{"formula": "CsHg2F3", "sg": "P4/mmm", "xc": "r2SCAN meta-GGA", "crystallographic density D_x [g/cm^3]": 7.13, "formation energy with respect to competing phases [meV atom⁻¹]": 137, "cohesive energy [eV per atom]": 2.43}
{"formula": "BaFe2O4", "sg": "Fmmm", "xc": "r2SCAN meta-GGA", "total magnetic moment per atom [μB per atom]": 0.00}
{"formula": "titanium dioxide", "sg": "C2/m", "observed": "TiO2 (anatase, I41/amd): band gap = 3.2 eV", "xc": "r2SCANh", "computed E_g [eV]": 4.26}
{"formula": "magnesium telluride", "sg": "Pm-3n", "xc": "GGA-PBE", "total magnetic moment per atom [μB per atom]": 0.00}
{"formula": "TiAgAl", "sg": "I4mm", "case": "on the lattice of TiCuAl", "xc": "r2SCAN meta-GGA", "DOS within ~0.2 eV of E_F [states/eV per atom]": 0.515, "average Fermi velocity [10⁵ m/s]": 4.048, "orientationally averaged unscreened plasma frequency [eV]": 4.292, "basal-plane Drude plasma energy ħω_p [eV]": 4.287, "c-axis Drude plasma frequency [eV]": 4.301, "mean ρ_0 × λ over crystal directions [10⁻¹⁶ Ω m²]": 12.14}
{"formula": "Li2CoH5", "sg": "Cmcm", "xc": "GGA-PBE", "total magnetic moment per atom [μB per atom]": 0.00}
{"formula": "rock-salt SrS", "sg": "Fm-3m", "case": "+1.2% uniaxial strain along [111]", "xc": "GGA-PBEsol", "minimum optical phonon frequency ω_min at the Γ point (imaginary modes negative) [cm^-1]": 182.6, "direction-averaged lattice contribution to the thermal conductivity at 300 K [W m-1 K-1]": 11.94, "κ_lat ⊥ c at 300 K [W m-1 K-1]": 12.01, "c-axis component of the lattice thermal conductivity tensor at 300 K [W m-1 K-1]": 11.81, "mean phonon thermal conductivity κ_ph at 300 K, excluding phonon-isotope scattering [W m-1 K-1]": 12.04}
{"formula": "IrSeI", "sg": "C2/m", "xc": "r2SCAN+D4", "total magnetic moment per atom [μB per atom]": 0.00}
{"formula": "PdBe3B", "sg": "P213", "xc": "r2SCAN meta-GGA", "crystallographic density D_x [g/cm^3]": 5.16, "cohesive energy [eV per atom]": 4.30, "density of states at the Fermi energy [per eV per atom]": 0.15}
{"formula": "Li2ZnI4", "sg": "Pmn21", "xc": "r2SCAN+rVV10", "ε_s": 5.2}
{"formula": "barium triselenide", "sg": "P-421m", "xc": "r2SCAN+rVV10", "total magnetic moment per atom [μB per atom]": 0.00}
{"formula": "alpha-germanium telluride", "sg": "R3m", "case": "-3% biaxial strain in the (0001) plane", "observed": "unstrained GeTe (Fm-3m): volume = 27.27 Å³/atom (diffraction)", "xc": "PET-OMAD-S (machine-learned potential)", "mean atomic volume [A^3/atom]": 25.5}
{"formula": "MgGaF3", "sg": "Pm-3m", "xc": "HSE06 hybrid DFT", "computed E_g [eV]": 4.90}
{"formula": "GeC", "sg": "R-3m", "case": "+1% uniaxial strain along [1-100]", "xc": "GFN1-xTB (tight binding)", "conduction-band effective mass [m_e]": 0.15}
{"formula": "NbVF6", "sg": "P-1", "xc": "r2SCAN+U", "crystallographic density D_x [g/cm^3]": 3.70}
{"formula": "Mg2TaN3", "sg": "C2/c", "xc": "r2SCAN meta-GGA", "computed E_g [eV]": 1.03}
{"formula": "Ge:Ga (N_Ga = 10^20.48 cm⁻³, T_growth = 900 °C)", "xc": "HSE (25% exact exchange in Si, 33% in Ge) defect energies with mass action", "remark": "in holes, at the solubility limit", "log10 of the doping limit in cm⁻³": 20.72}
{"formula": "BaZr2O5", "sg": "C2/m", "xc": "HSE06 hybrid DFT", "computed minimum vertical band gap [eV]": 4.979}
{"formula": "Eu4N2HBr", "sg": "R-3m", "xc": "r2SCAN meta-GGA", "crystallographic density D_x [g/cm^3]": 7.52, "formation energy with respect to competing phases [meV atom⁻¹]": 5, "cohesive energy [eV per atom]": 4.02, "density of states at the Fermi energy [per eV per atom]": 0.71}
{"formula": "rubidium ferrite", "sg": "Fd-3m", "xc": "r2SCAN+U", "formation energy from the elements [eV per atom]": -1.69}
{"formula": "KThSe4", "sg": "Cmmm", "case": "wavelength: 633, thickness: 10", "xc": "PBEsol, for the best-conducting or the mean polarisation", "lowest plasmon energy for the most conductive or the average polarisation [eV]": 13.36, "photon energy for an interband contribution of 1 to the imaginary permittivity (light polarized along the best-conducting direction or polarization-averaged) [eV]": 1.38}
{"formula": "Ba2NF", "sg": "R-3m", "xc": "HSE06 hybrid DFT", "computed minimum direct energy gap [eV]": 1.95, "crystallographic density D_x [g/cm^3]": 5.55}
{"formula": "Rb2TlGaF6", "sg": "Fm-3m", "xc": "r2SCAN meta-GGA", "mean atomic volume [A^3/atom]": 18.3}
{"formula": "LiYCu2Ga2", "sg": "Cmmm", "xc": "r2SCAN meta-GGA", "mean atomic volume [A^3/atom]": 15.8}
{"formula": "H-phase Ti2AlN", "xc": "r2SCAN, from the optical spectrum", "plasma frequency of the conduction electrons [eV]": 3.94}
{"formula": "lanthanum oxide", "sg": "P6/mmm", "case": "-2% biaxial strain in the (0001) plane", "observed": "unstrained La2O3 (hexagonal, P-3m1): static permittivity = 30", "xc": "GGA-PBEsol", "ε_s": 17.6}
{"formula": "Cu2MnTe2", "sg": "F-43m", "xc": "r2SCAN+rVV10", "maximum local magnetic moment [μB]": 4.23, "J_s [T]": 0.00, "energy of the lowest non-ferromagnetic order relative to the ferromagnetic state [meV per magnetic atom]": -46}
{"formula": "Be(N3)Br", "sg": "P21/c", "xc": "r2SCAN+rVV10", "mean atomic volume [A^3/atom]": 16.1}
{"formula": "TlMnO4", "sg": "Pnma", "xc": "r2SCAN+U", "mean atomic volume [A^3/atom]": 15.6}
{"formula": "cubic boron nitride", "case": "-3% biaxial strain in the (001) plane", "xc": "PBE+D3(BJ)", "minimum optical phonon frequency ω_min at the Γ point (imaginary modes negative) [cm^-1]": 1092}
{"formula": "KO3Br", "sg": "R3m", "case": "+1.2% biaxial strain in the (0001) plane", "observed": "unstrained KO3Br (R3m): volume = 16.95 Å³/atom (diffraction)", "xc": "GGA-PBEsol", "mean atomic volume [A^3/atom]": 16.8}
{"formula": "thallium oxychloride", "sg": "Pmmn", "xc": "r2SCAN+rVV10", "crystallographic density D_x [g/cm^3]": 6.78, "formation energy with respect to competing phases [meV atom⁻¹]": -1, "cohesive energy [eV per atom]": 3.06}